Calculated properties

Calculations on potassium silver antimonide (K2AgSb) (Cmcm, orthorhombic) with DFT-LDA yield a volume of 31.2 Å³ per atom. As measured, K2AgSb (C2221) has a volume of 33.97 Å³/atom (diffraction).
With r2SCAN meta-GGA, we obtain for nickel boride (Ni7B) (C2/m, monoclinic) a volume of 9.9 Å³ per atom.
With r2SCAN meta-GGA, we obtain for copper vanadium oxide (CuV2O6) (P-1, triclinic) (-2.4% equibiaxial strain in (001)) a volume of 11.6 Å³ per atom.
Calculations on LaPt4Pd intermetallic (F-43m, cubic) with DFT (PBEsol) yield a volume of 17.8 Å³ per atom.
With PET-MAD-S 1.6 (machine-learned potential), we obtain for cadmium arsenide (CdAs2) (I4_122, tetragonal) (-1% equibiaxial strain in (001)) a volume of 25.3 Å³ per atom.
With r2SCAN meta-GGA, we obtain for a random alloy of PbZr0.5Hf0.5O3 (Pbam) a volume of 14.2 Å³ per atom.
Calculations on Ti3Mo2Al intermetallic (P4/mmm, tetragonal) with r2SCAN+SOC yield a volume of 16.0 Å³ per atom.
With SevenNet-l3i5 (machine-learned potential), we obtain for Ag2Cu7 intermetallic (P-31m, trigonal) a volume of 13.4 Å³ per atom.
Calculations on lithium-intercalated graphite (LiC6) with r2SCAN meta-GGA yield a volume of 8.4 Å³ per atom.
With r2SCAN meta-GGA, we obtain for L21 Pd2HfSn a volume of 17.6 Å³ per atom.
Calculations on MnFe5Al6 intermetallic (P4/mmm, tetragonal) with DFT (PBEsol) yield a volume of 11.8 Å³ per atom.
Calculations on Sn2GeSi5 (Cmm2) with GFN1-xTB (tight binding) yield a volume of 23.6 Å³ per atom.
With r2SCAN meta-GGA, we obtain for Ga6AlInAs7Sb (Cm) (-0.5% uniaxial strain along [001]) a volume of 24.1 Å³ per atom.
Calculations on yttrium iodide (YI3) (R-3, rhombohedral) with r2SCAN+rVV10 yield a volume of 42.2 Å³ per atom. As measured, it has a volume of 42.23 Å³/atom (293 K, diffraction).
Calculations on GeClF2 (I4/mcm, tetragonal) with r2SCAN+rVV10 yield a volume of 17.8 Å³ per atom.
With r2SCAN meta-GGA, we obtain for lanthanum silicide (La3Si2) (P4/mbm, tetragonal) a volume of 28.3 Å³ per atom.
With PET-MAD-S 1.6 (machine-learned potential), we obtain for CuAu-ordered GaAlAs2 (P-4m2) (at 4 GPa) a volume of 21.7 Å³ per atom.
Calculations on sodium indium gallium selenide (Na2InGaSe4) (I-4, tetragonal) (at p = 1 GPa) with PBE0-1/3 yield a volume of 27.4 Å³ per atom.
With r2SCAN meta-GGA, we obtain for Sr2Mg2Ag15 intermetallic (R-3m, rhombohedral) a volume of 20.3 Å³ per atom.
Calculations on L12 VPd3 with DFT (PBEsol) yield a volume of 14.1 Å³ per atom. When VPd3 (I4/mmm) is measured, the volume is 14.34 Å³/atom (diffraction).
With r2SCAN meta-GGA, we obtain for Na2Cd2OTe2 (I4/mmm, tetragonal) a volume of 23.5 Å³ per atom.
With HSE12s+SOC, we obtain for VGe2 (I4/mmm) a volume of 14.2 Å³ per atom.
With r2SCAN+rVV10, we obtain for rubidium calcium cerium sulfide (Rb2CaCe2S6) (C2/m, monoclinic) a volume of 30.3 Å³ per atom.
Calculations on Sc2Pt2InGa3 intermetallic (Cm, monoclinic) with r2SCAN meta-GGA yield a volume of 17.8 Å³ per atom.
Calculations on vanadium tungsten silicide (V2WSi6) (C222, orthorhombic) (-2% uniaxial strain parallel to [001]) with r2SCAN+SOC yield a volume of 12.7 Å³ per atom.
Calculations on HfTi3Pt18In2 intermetallic (I4mm, tetragonal) with PET-OMAD-S (machine-learned potential) yield a volume of 15.3 Å³ per atom.
Calculations on Mg6PtBi2 (P-62m) with r2SCAN meta-GGA yield a volume of 23.0 Å³ per atom.
With r2SCAN meta-GGA, we obtain for Sr2CuGaO3S (P4/nmm, tetragonal) a volume of 14.7 Å³ per atom.
With r2SCAN meta-GGA, we obtain for NbBe12 intermetallic (I4/mmm, tetragonal) a volume of 8.7 Å³ per atom.
Calculations on KLa(SO4)2·H2O (P3_221, trigonal) with r2SCAN meta-GGA yield a volume of 13.2 Å³ per atom.
Calculations on Zr5C3N2 (R-3m, rhombohedral) with r2SCAN meta-GGA yield a volume of 12.7 Å³ per atom.
Calculations on PdNi intermetallic (Cmcm, orthorhombic) (ferromagnetic configuration) with DFT (PBEsol) yield a volume of 12.7 Å³ per atom.